Laboratory data

Experiment gives TiFe2Sn (Fm-3m, 16 atoms per cell, diffraction) a unit cell volume of 223 Å³.

Experiments find that UN (rock-salt, Fm-3m, 8 atoms per cell) has a unit cell volume of 118 Å³.